Computed values

At the hybrid DFT (HSE06) level, MgTe (space group F-43m) (+6.75% [001]/[110] shear strain) shows a computed band gap of 3.01 eV. As measured, unstrained MgTe (F-43m) has a band gap of 3.5 eV (quoted in the Experimental column of Table 1).
At the r2SCAN+rVV10 level, C15H22O2 (space group C2) shows a mean Bader charge (C) of 0.11 e, a mean Bader charge (H) of 0.03 e and a mean Bader charge (O) of -1.21 e.
According to r2SCAN and r2SCAN+rVV10, SrCa2P2 (space group P-3m1) has a highest polar longitudinal frequency of 341 cm-1.
At the DFT (r2SCAN) level, Ti3CoPt2 (space group P4/mmm) shows a wavelength (dip in reflectance) of 420 nm and a reflectance (dip in reflectance) of 46 %.